Computed values

1. zinc-blende GaSb, P interstitial migration, 1- charge state: RPA+ on r²SCAN's orbitals (remark: The final single points moved r2SCAN's barrier by +0.25 eV, so it depends on the k-points, or on which electronic state a run finds) migration barrier in all three dimensions 0.76 eV
2. Ni₃Fe (Pmmn), -1% equibiaxial strain in (001): EAM (force field) mean atomic volume 11.0 Å³/atom [observed: unstrained Ni3Fe (Pm-3m): volume 11.14 Å³/atom (diffraction)]